Simulation summary

formula, symmetry, case, measured, theory, remark, result
AgNbO3, "I4/mcm, no. 140", -, "AgNbO3 (Pbcm): volume = 12.15 Å³/atom (292 K, diffraction)", DFT-r2SCAN, -, volume 12.2 Å³ per atom
Ti5AlC3H, "R3m, no. 160", -, -, DFT-r2SCAN, the magnetic order is undecided, magnetic moment 0.07 μB per atom
Sr6CaH12Br2, P-6, -, -, "r2SCAN, of the electrons alone, at long wavelengths", -, refractive index 1.954; birefringence 0.015
BiCl3, "Cmcm, no. 63", -, "BiCl3 (phase not stated): formation enthalpy = -379.1 kJ/mol, or -0.9823 eV/atom (298 K)", r2SCAN+D4, -, formation energy -1.20 eV per atom
RbGeH3, "Pnma, no. 62", -, -, G0W0 with the Bethe-Salpeter equation (from r2SCAN), -, computed optical gap by G0W0 and the Bethe-Salpeter equation 3.97 eV; energy of the lowest direct exciton by G0W0 and the Bethe-Salpeter equation 3.97 eV; computed binding energy of the exciton that the optical gap counts 0.65 eV
Li2ZrN2, "P-3m1, no. 164", -, -, DFT-r2SCAN, -, electron effective mass 0.83 electron masses
RbAs, "P21/c, no. 14", -, -, DFT-r2SCAN, -, magnetic moment 0.00 μB per atom
ScTiBe2Ge2, P63/mmc, -, -, DFT-r2SCAN, -, volume 14.4 Å³ per atom
γ-MoC, P-6m2, at 10 GPa, -, DFT-PBE, -, lowest optical phonon at the zone centre (negative if imaginary) 556.7 cm⁻¹
Er2RhIrGa4, "Amm2, no. 38", -, -, DFT-r2SCAN, -, density 10.63 g/cm³; states at Fermi level 0.58 per eV per atom
Li2AuSn2, I41/amd, -, -, DFT-r2SCAN, -, magnetic moment 0.00 μB per atom
Au2Ga2Te, I4/mmm, "wavelength: 633, thickness: 10", -, DFT-PBEsol, -, yellowness b* 1; chroma C* 1; share of sunlight that a flat surface absorbs 28 %; transmittance of daylight through a film 10 nm thick 18 %; width of the hyperbolic range of photon energy 0.00 eV; contrast of the reflectance between polarisations at 633 nm 13 points
Cd2Pb, "Fm-3m, no. 225", -, -, DFT-r2SCAN, -, formation energy 0.12 eV per atom
V3Co, "Pm-3n, no. 223", in the unit cell of V3Ir, -, DFT-PBEsol, -, largest spin moment on one atom 0.000 μB
Ag2CaCdBr6, R-3, temperature: 300, -, "PET-OMAD, anharmonic (SCPH), static frequency at 300 K (on a structure that the potential relaxed and DFT didn't)", -, static frequency of the lowest optical mode at Γ at 300 K by SCPH in a learned potential 33 cm⁻¹
CdI2, P42/nmc, -, "CdI2 (phase not stated): cohesive energy = 1.82 eV per atom (heats of formation); CdI2 (α (C6), P-3m1): density = 5.67 g/cm³", r2SCAN+rVV10, -, density 4.99 g/cm³; cohesive energy 2.09 eV/atom
α-PbO2-type SnO2, "Pbcn, no. 60", -, -, DFT-r2SCAN, -, "hole mass in the heaviest direction 11.97 mₑ; holes' distance to the next band at their edge 0.13 eV; electrons' least distance to the next band, among the states near their edge 4.73 eV; holes' least distance to the next band, among the states near their edge 0.00 eV"
Cs2KBiF6, "R-3, no. 148", -, -, DFT-r2SCAN, -, density 4.75 g/cm³; energy above competing phases -18 meV/atom; cohesive energy 3.84 eV/atom
Ca, "P63/mmc, no. 194", -, -, DFT-PBEsol, -, logarithmic mean energy of the phonons that couple 11.5 meV; product of λ and the phonons' mean square energy 33 meV²
Cd3PCl3, "P-3m1, no. 164", -, volume = 25.71 Å³/atom (diffraction), r2SCAN+rVV10, -, volume 25.6 Å³ per atom
ZrSnS2Se2, "P3m1, no. 156", -, -, DFT-r2SCAN, -, hole mass (harmonic mean over directions) 0.353 m_e
Hf3AlN, "Cmcm, no. 63", -, -, "PET-OMAD, quasi-harmonic to first order, on a structure that the potential relaxed and DFT didn't", -, mean linear thermal expansion at 300 K by a learned potential 7.5 10⁻⁶/K; mean linear thermal expansion from 300 to 1000 K by a learned potential 8.2 10⁻⁶/K; thermal expansion along a at 300 K by a learned potential 1.1 10⁻⁶/K; thermal expansion along b at 300 K by a learned potential 10.9 10⁻⁶/K
ordered GaP0.8As0.2, "Cm, no. 8", "(010)-oriented surface, 7.9 Å thick film", -, MACE-MPA-0+D3(BJ) (machine-learned potential), -, surface energy 0.95 J/m²
omega-Ti, -, at 12 GPa, Ti (P63/mmc) at ambient pressure: plasma energy = 2.52 eV (Drude fit by eye to infrared optical constants), DFT-PBE, -, "density of states within about 0.2 eV of the Fermi level 0.939 states/eV per atom; mean Fermi velocity 2.436 10⁵ m/s; Drude plasma energy (mean over directions) 3.580 eV; Drude plasma energy (in the basal plane) 3.557 eV; Drude plasma energy (along c) 3.627 eV; resistivity times mean free path, ρλ (mean over directions) 12.18 10⁻¹⁶ Ω m²"
ordered NaMg0.5Zn0.5As, "P-4m2, no. 115", -, -, DFT (LDA), -, volume 20.2 Å³ per atom
Bi2TiO5, "Cmc21, no. 36", temperature: 300, -, "Boltzmann equation in PET-MAD, on a structure that the potential relaxed and DFT didn't", -, "mean lattice thermal conductivity at 300 K by the Boltzmann equation in a learned potential 1.27 W/(m K); lattice thermal conductivity in its best direction at 300 K by the Boltzmann equation in a learned potential 1.58 W/(m K); lattice thermal conductivity in its worst direction at 300 K by the Boltzmann equation in a learned potential 1.01 W/(m K); ratio of the best direction's lattice thermal conductivity to the worst's at 300 K by the Boltzmann equation in a learned potential 1.56; mean lattice thermal conductivity with one isotope of each element at 300 K by the Boltzmann equation in a learned potential 1.28 W/(m K); mean width of the phonons, as a share of their frequency, at 300 K by the Boltzmann equation in a learned potential 6.6 %"
RbCr2Cl6, "Cm, no. 8", -, -, r2SCAN+U+rVV10, -, density 2.67 g/cm³; energy above competing phases 52 meV/atom
HoAgF4, "I41/amd, no. 141", -, -, DFT-HSE06, 4f levels left out, computed least direct gap 4.65 eV
LiYbBi, "Pnma, no. 62", -, -, r2SCAN+rVV10, -, density 8.71 g/cm³; energy above competing phases -61 meV/atom; cohesive energy 3.03 eV/atom
SiP3, "Im-3m, no. 229", -, -, DFT-PBEsol, -, density 3.44 g/cm³; states at Fermi level 0.23 per eV per atom
Na2MgI4, "Pnma, no. 62", -, -, DFT-r2SCAN, -, magnetic moment 0.00 μB per atom
magnesite (MgCO3), -, -, volume = 9.30 Å³/atom (diffraction), DFT-HSE06, -, volume 9.3 Å³ per atom